compound & space group & system & functional & result & lab value \\
\hline
CsF$_6$NaOTe & #36 & - & derived from HSE06, and from the study of self-trapping (r2SCAN, with the carrier's self-interaction removed), with any spin-orbit correction & calculated band gap (including any spin-orbit correction) minus the self-trapped electron level depth 1.01 eV & - \\
Ag$_2$AuRbS$_2$ & #12 & - & r2SCAN+rVV10 & mean atomic volume 26.5 Å³/atom & - \\
GaRuSc & #189 & - & r2SCAN & Sc 3d partial density of states at the Fermi level per eV per Sc atom 0.59; Ru 4d partial density of states at the Fermi level per eV per Ru atom 0.44; Ga 4s partial density of states at the Fermi level per eV per Ga atom 0.013; Ga 4p partial density of states at the Fermi level per eV per Ga atom 0.35 & - \\
Ba$_4$O$_{12}$Pa$_3$V & #229 & - & r2SCAN & abs. cross section per particle volume (small sphere in water, 400–700 nm) 4.3 μm²/μm³; abs. cross section per particle volume (small sphere in water, 700–1350 nm) 0.88 μm²/μm³ & - \\
Au$_2$S$_2$Sr & #141 & - & r2SCAN+rVV10 & calculated min. direct gap (incl. SOC) 1.69 eV & - \\
MnTe$_3$Zr & #11 & - & r2SCAN+rVV10 & bulk modulus 58 GPa & - \\
Al$_9$RhSr & #194 & - & r2SCAN & real relative permittivity (n² − k²) at 633 nm -8.9; dielectric loss factor ε″ at 633 nm wavelength 35 & - \\
Br$_6$Sr$_2$Zn & #14 & - & r2SCAN+rVV10 & mean atomic volume 28.9 Å³/atom & - \\
CPtV$_2$ & #194 & - & r2SCAN+DMFT at 600 K with a fixed double counting, paramagnetic & PM-state E$_{gap}$ (DMFT) 0.0 eV; effective mass enhancement from dynamical mean-field theory 1.16; largest single-axis instantaneous local moment from dynamical mean-field theory 1.76 Bohr magnetons; largest dynamically screened local magnetic moment along a single axis in the paramagnetic phase (DMFT) 0.11 Bohr magnetons & - \\
zinc metavanadate & #15 & - & r2SCAN & E$_{hull}$ 51 meV/atom; atomization energy per atom 5.38 eV atom⁻¹; volumetric mass density 4.72 g cm⁻³ & ZnV2O6 (C2): density = 4350 kg/m³ \\
rutile tantalum(IV) oxide & - & - & r2SCAN & volumetric mass density 10.06 g cm⁻³; atomization energy per atom 7.35 eV atom⁻¹; DOS at E$_F$ 0.369 per eV per atom & density = 10 g/cm³ (tetragonal, 298 K) \\
F-43m GaN(110) covered by Fm-3m NiSi$_2$(110) & - & - & r2SCAN+rVV10 & closest atomic contact across the interface 1.80 Å; interfacial dipole 0.565 eV & - \\
K$_4$MgO$_{12}$Pu$_3$ & #229 & - & r2SCAN+U & magnetic moment 0.30 Bohr magnetons per atom & - \\
In$_2$O$_5$P & #2 & point defect S$_{\mathrm{O}}$, 2i Wyckoff site with reduced coordinates (0.26, 0.99, 0.04) & r2SCAN with HSE06 band edges & no-phonon line energy for electron trapping by the defect in charge state +1 2.26 eV; reorganization energy for electron capture by the q = +1 defect 0.97 eV; ⟨ħω⟩ (e⁻ capture, initial q = +1) 48 meV; S (Huang–Rhys, lower bound) for e⁻ capture at q = +1 20.2; classical CC-diagram barrier to nonradiative electron trapping by a defect of charge +1 0.43 eV; emission peak energy for radiative electron capture in charge state +1 1.29 eV & - \\
Mg5Au4In & P4/mmm & - & r2SCAN & interband part of Im ε(ω) at a photon energy of 0.5 eV 77; interband part of Im ε(ω) at a photon energy of 0.75 eV 70; interband part of Im ε(ω) at a photon energy of 1 eV 45; interband part of Im ε(ω) at a photon energy of 1.25 eV 38; interband part of Im ε(ω) at a photon energy of 1.5 eV 26; interband part of Im ε(ω) at a photon energy of 2 eV 8.6 & - \\
BrO$_4$TcY & #12 & - & HSE06 & largest sphere-integrated Tc moment magnitude 0.42 Bohr magnetons & - \\
zircon-type lutetium(III) phosphate & - & - & RPBE & lattice parameter along the a axis 6.976 Å; lattice parameter c 6.029 Å & a = 6.783, c = 5.947 Å (diffraction) \\
AsSc$_2$Se & #194 & in the Sc$_2$AsTe lattice & LDA & density of states within about 0.2 eV of the Fermi energy 0.580 states/eV per atom & - \\
4H-carborundum & - & point defect Ta$_{\mathrm{i}}$ & r2SCAN with HSE06 band edges & ε(2+/1+) − E$_v$ 1.75 eV; E$_c$ − ε(2+/1+) 1.39 eV; ε(1+/0) − E$_v$ 2.49 eV; E$_c$ − ε(1+/0) 0.65 eV; ε(0/1-) − E$_v$ 2.83 eV; E$_c$ − ε(0/1-) 0.31 eV & - \\
CoCuO$_3$ & #12 & - & PBEsol+DMFT & max. long-lived d moment (PM state) 0.604 Bohr magnetons; maximum instantaneous local moment of a d shell 1.477 Bohr magnetons; quasiparticle mass renormalization 2.353 & - \\
BaSr4In5 & P4/mmm & - & r2SCAN & n(Ba 5p) per atom summed over filled states 6.0; barium 5p band centre (filled states only, Fermi level at zero) -14.14 eV; n(In 5s) per atom summed over filled states 1.7; indium 5s band centre (filled states only, Fermi level at zero) -5.13 eV; n(In 5p) per atom summed over filled states 2.6; indium 5p band centre (filled states only, Fermi level at zero) -1.23 eV & - \\
diniobium trioxide & #15 & - & r2SCAN & bare Drude plasma energy 1.94 eV; lowest of the three principal unscreened plasma energies 1.35 eV; first (lowest) plasmon energy 14.16 eV; fraction of incident sunlight absorbed by an opaque specimen 66 %; fraction of daylight transmitted by a 10-nm-thick film 40 %; width of the hyperbolic region 0.00 eV & - \\
N$_4$Sc$_4$Zr & #12 & - & r2SCAN & volumetric mass density 4.65 g cm⁻³; ΔE vs. competing phases 18 meV/atom; atomization energy per atom 6.48 eV atom⁻¹; DOS at E$_F$ 0.24 per eV per atom & - \\
Pd$_4$Te & #43 & - & r2SCAN & plasma energy 3.43 eV; v$_F$,rms 3.34 ×10⁵ m/s; ρλ 15.5 ×10⁻¹⁶ Ω m²; minimum plasma frequency 2.92 eV; maximum Drude plasma frequency 4.13 eV; best-axis ρλ 12.3 ×10⁻¹⁶ Ω m² & - \\